Calculations on Fe3Rh2 in P4/mmm with DFT (r2SCAN) yield a volume per atom of 13.1 A^3/atom.
Calculations on Co2AlSi in Fm-3m (NSP calculation) with HSEsol yield a volume per atom of 10.3 A^3/atom.
With OFR2, we obtain for Pt2CuAl in P4/mmm a volume per atom of 13.6 A^3/atom.
With GFN1-xTB (tight binding), we obtain for Si2GeSn in Pmm2 (+1.5% equibiaxial strain in (001)) a volume per atom of 24.9 A^3/atom.
With r2SCAN+rVV10, we obtain for a random solid solution of W0.381Zr0.619S2 in P-3m1 a volume per atom of 21.1 A^3/atom.
With r2SCAN-L, we obtain for Au2Al3 in P-3m1 a volume per atom of 17.9 A^3/atom.
With DFT (PBEsol), we obtain for Fe4Ni in C2/m a volume per atom of 10.3 A^3/atom.
Calculations on PbO in P6_3mc with optB88-vdW yield a volume per atom of 22.1 A^3/atom. In experiments on PbO (P4/nmm), the volume is 19.83 Å³/atom (295 K, diffraction).
With r2SCAN+rVV10, we obtain for BaSmCl5 in C2/c a volume per atom of 25.9 A^3/atom.
With rev-vdW-DF2, we obtain for VF4 in P2_1/c ((001)-layered antiferromagnetic order) a volume per atom of 12.6 A^3/atom. In the lab, VF4 (P21/c) shows a volume of 12.83 Å³/atom (diffraction).
With WC, we obtain for TaPt2 in Cmcm a volume per atom of 15.9 A^3/atom. In the lab, it shows a volume of 15.90 Å³/atom (diffraction).
With DFT (r2SCAN), we obtain for Fe7Ga4Al20 in Pm-3 a volume per atom of 13.9 A^3/atom.
With hybrid DFT (HSE06), we obtain for BaPtAl2 in Cmcm a volume per atom of 24.4 A^3/atom.
With r2SCAN+rVV10, we obtain for Rb2S2 in Immm a volume per atom of 36.4 A^3/atom. In experiments on Rb2S2 (R-3m), the volume is 39.38 Å³/atom (diffraction).
Calculations on MoNi7 in Fm-3m with DFT (PBEsol) yield a volume per atom of 11.0 A^3/atom.
With r2SCAN+rVV10, we obtain for HgCdS2 in P-4m2 a volume per atom of 25.3 A^3/atom.
Calculations on MnCu4Au5 in P4/mmm with DFT (r2SCAN) yield a volume per atom of 14.9 A^3/atom.
Calculations on Sr3Hf2PbO9 in P-3m1 with PBEsol0 yield a volume per atom of 13.9 A^3/atom.
Calculations on LaFe3 in R-3m with DFT (r2SCAN) yield a volume per atom of 16.9 A^3/atom.
With DFT (r2SCAN), we obtain for Sr4Ti3Nb2O15 in R-3m a volume per atom of 12.6 A^3/atom.
With DFT (r2SCAN), we obtain for TiW3 in P4/mmm a volume per atom of 15.8 A^3/atom.
With r2SCAN+SOC, we obtain for Cu8Al in I4/mmm a volume per atom of 11.7 A^3/atom.
With GFN1-xTB (tight binding), we obtain for V6C3N2 in C2/m a volume per atom of 9.1 A^3/atom.
Calculations on NaLaTi2O6 in R3 with DFT (r2SCAN) yield a volume per atom of 11.6 A^3/atom.
With DFT (PBEsol), we obtain for SrPt2Au3 in P6/mmm a volume per atom of 19.7 A^3/atom.
Calculations on CsNi25Sn5Te10 in P4/mmm with r2SCAN+rVV10 yield a volume per atom of 17.4 A^3/atom.
With DFT (PBEsol), we obtain for tetragonal Zn3P2 (under 5 GPa) a volume per atom of 16.9 A^3/atom. Experimentally, Zn3P2 (P42/nmc) at ambient pressure has a volume of 18.59 Å³/atom (diffraction).
With GAM, we obtain for Cs2KRbS2 in P-4m2 a volume per atom of 43.2 A^3/atom.
With DFT (r2SCAN), we obtain for Al8PAs5Sb2 in R3m (-1% biaxial strain in the (11-20) plane) a volume per atom of 23.8 A^3/atom.
Calculations on PtCu2Al in P4/mmm with EAM (force field) (remark: doubtful: it relaxed to a cell whose proportions differ from the given one's by over 8%) yield a volume per atom of 13.2 A^3/atom.
Calculations on RbF2 in I4/mmm with PET-OMat-S (machine-learned potential) yield a volume per atom of 20.8 A^3/atom.
With DFT (LDA), we obtain for NbTe2 in Fmm2 a volume per atom of 25.1 A^3/atom. When NbTe2 (C2/m) is measured, the volume is 26.20 Å³/atom (diffraction).